Calculated properties

r2SCAN run on Ta6W (R-3) finished: volume-normalized absorption cross section of a small nanosphere in water (400–700 nm) = 16 μm²/μm³, volume-normalized absorption cross section of a small nanosphere in water (700–1350 nm) = 5.2 μm²/μm³
LDA run on Pd4SnSb (P4mm) finished: formation enthalpy = -0.47 eV/atom
r2SCAN run on TaMoIr6 (P4/mmm) finished: Bader volume averaged over Ta sites = 11.2 Å3, Bader volume averaged over Mo sites = 11.6 Å3, Bader volume averaged over Ir sites = 15.7 Å3
r2SCAN run on ScZnIn (Imm2) finished: closest Zn–In contact distance = 2.64 angstrom, closest Sc–Zn contact distance = 2.93 angstrom
r2SCAN run on Ru5Si3 (P6_3/mcm) finished: Ru 4d contribution to N(E_F) in states per eV per Ru atom = 0.79, Si 3p contribution to N(E_F) in states per eV per Si atom = 0.068
r2SCAN run on CaAgAu2Zn4 (R-3m) finished: elastic constant C11 = 148 GPa, elastic constant C12 = 84.8 GPa, elastic constant C13 = 43.4 GPa, elastic constant C33 = 60.5 GPa, elastic constant C44 = 14.3 GPa, elastic constant C14 = -21.2 GPa
r2SCAN shifted to the HSE06 gap + spin-orbit coupling run on CsRb3Zn2Pb2 (Pm) finished: refractive index at 589 nm for light polarized along b = 3.38, refractive index at 589 nm in a direction 26° from the a axis = 2.51, index of refraction at 589 nm for light polarized 45° from the c-axis = 4.23
r2SCAN run on CsCuTe2S2 (P2_12_12_1) finished: theoretical E_gap = 1.10 eV
r2SCAN+rVV10 with HSE06 band edges run on AuSn(10-11) (P6_3/mmc) contact to ZnTe(100) (F-43m) (remark: this method failed a lab check: a barrier's change between two metals on one substrate) finished: Schottky barrier height for electrons = 1.47 eV, Schottky barrier height for holes = 0.567 eV
vdW-DF3-opt2 run on Ti6In2N (P4/mmm), Sn substituting for Ti (14-fold site), 16.7% Sn finished: D(E) averaged from about 0.4 eV below to about 0.4 eV above E_F = 1.091 states/eV per atom
r2SCAN run on Pt8Sn (I4/mmm) finished: CIELAB lightness L* = 84, CIE a* = 1, b* value = 4, CIELAB chroma C* = 4
r2SCAN run on V2Pt9Zn (P4/mmm) finished: logarithmic derivative of the magnetic moment with respect to volume = 1.57, bulk modulus = 249 GPa
r2SCAN+U run on Tl2NpO2Cl4 (C2/m) finished: Np atomic magnetic moment μ(Np) = 0.81 Bohr magnetons, O atomic magnetic moment μ(O) = -0.04 Bohr magnetons
PBEsol run on ZrNb2V3Ir2 (C2) finished: formation enthalpy = -0.39 eV/atom
derived from G0W0 from HSE06 run on LiPrS2 (R-3m) (remark: 4f levels left out) finished: band gap increase from HSE06 to G0W0 = 0.86 eV
PET-MAD-S 1.6+D3(BJ) (machine-learned potential) run on NaScSTe (Cc) finished: formation enthalpy = -1.67 eV/atom
r2SCAN+U run on Na2Mn(PO4)F (P21/c) finished: density-of-states mass of conduction electrons = 0.50 m_e, N_c at 300 K = 9e+18 per cm³, splitting between the lowest CB and the next like-spin CB = 0.91 eV, hole effective mass m_p* = 12 m_e, effective hole mass for density of states calculations = 10 m_e, N_v at 300 K = 8.2e+20 per cm³
r2SCAN run on La2Ga2Ge (C2/m) finished: Bader partial charge averaged over La sites = 1.34 e, Bader partial charge averaged over Ga sites = -0.78 e, Bader partial charge averaged over Ge sites = -1.13 e
r2SCAN run on ZrSiGe2O8 (Immm), at p = 5 GPa finished: volume = 9.7 Å3/atom
r2SCAN+rVV10 run on KPuH2Br8 (P-1) finished: magnitude of the H quadrupole coupling constant = 0.113 MHz, highest H NQR frequency = 0.085 MHz
r2SCAN+rVV10 run on CsAmTe2 (R-3m) finished: wavelength of the dip in R(λ) = 500 nm, minimum reflectance of the dip = 15 %
PET-MAD-S 1.6 (machine-learned potential) run on Ga2AlPBi2 (I-4m2) finished: K_0 = 51 GPa
r2SCAN run on Ti2FeCoRh2Al2 (P-4m2) finished: volume = 13.2 Å3/atom
r2SCAN run on Cu2O (Pn-3m) finished: dν/dP of the highest-wavenumber mode = 8.4 cm-1/GPa, mode Grüneisen parameter of the highest-frequency phonon = 1.65, lowest Grüneisen parameter among modes from 50 cm-1 upward = -1.4, bulk modulus (K) = 127 GPa [observed: bulk modulus = 112 GPa (cuprite, simple cubic, quoted earlier experiment)]